Laboratory data

In the laboratory, C4H10N3O2S (P-1, Z = 2, 298 K, diffraction) shows a unit-cell volume of 375.5 Å³.
In the laboratory, YbSnRh (P-62m, Z = 3, diffraction) shows a unit-cell volume of 180.1 Å³.
According to lab measurements, InLa3 (L1_2, Pm-3m, 4 atoms per cell) has a unit-cell volume of 130.3 Å³.
According to lab measurements, CuBi (orthorhombic, Co2InTb type, Pmma, Z = 4, 100 K, Pmma setting, synchrotron powder XRD) has a unit-cell volume of 172.7 Å³.
In the laboratory, LiI (Fm-3m, 8 atoms per cell, 300 K) shows a unit-cell volume of 217.3 Å³.
According to lab measurements, Co2SiO4 (Imma, Z = 8, diffraction) has a unit-cell volume of 552.9 Å³.
According to lab measurements, Sb2Pd (Pa-3, Z = 4, diffraction) has a unit-cell volume of 270.1 Å³.
According to lab measurements, CdCO3 (R-3c, hexagonal axes, 30 atoms per cell, powder XRD) has a unit-cell volume of 341.6 Å³.
In the laboratory, C2H8O5NCl (P21/c, Z = 4, 293 K, diffraction) shows a unit-cell volume of 629.8 Å³.
In the laboratory, Ti5Ge3 (Mn5Si3 type, P63/mcm, Z = 2, X-ray diffraction) shows a unit-cell volume of 256.9 Å³.
In the laboratory, BaMoO4 (scheelite, I41/a, 24 atoms per cell, synchrotron powder X-ray diffraction) shows a unit-cell volume of 399.2 Å³.
According to lab measurements, H3CNO (P21/c, 48 atoms per cell, 110 K, diffraction) has a unit-cell volume of 416.5 Å³.
In the laboratory, Ag2O (cubic, Pn-3m, 6 atoms per cell, 298 K) shows a unit-cell volume of 105.2 Å³.
According to lab measurements, Tl (β, bcc (A2), Im-3m, 2 atoms per cell, phase stable above 231 C) has a unit-cell volume of 58.5 Å³.
In the laboratory, AgInS2 (chalcopyrite, I-42d, Z = 4, 298 K, low-temperature form) shows a unit-cell volume of 380.1 Å³.
According to lab measurements, KH2PO4 (tetragonal, I-42d, 32 atoms per cell, 293 K) has a unit-cell volume of 386.4 Å³.
In the laboratory, Cs3Sc2Cl9 (Cs3Tl2Cl9 type, R-3c, hexagonal axes, 84 atoms per cell) shows a unit-cell volume of 2533 Å³.
According to lab measurements, ThSi2 (tetragonal, I41/amd, 12 atoms per cell) has a unit-cell volume of 245.7 Å³.
According to lab measurements, GdB4 (UB4 type, P4/mbm, 20 atoms per cell) has a unit-cell volume of 206.8 Å³.
In the laboratory, NaZn(OH)3 (P42bc, Z = 8, 190 K) shows a unit-cell volume of 623.6 Å³.
According to lab measurements, Gd2O3 (Ia-3, Z = 16) has a unit-cell volume of 1256 Å³.
According to lab measurements, C4H7NO (P-1, 26 atoms per cell, 296 K, diffraction) has a unit-cell volume of 224.7 Å³.
In the laboratory, Ba2CaIrO6 (Fm-3m, Z = 4, 298 K, diffraction) shows a unit-cell volume of 585.1 Å³.
According to lab measurements, NiTe (P63/mmc, 4 atoms per cell, diffraction) has a unit-cell volume of 73.8 Å³.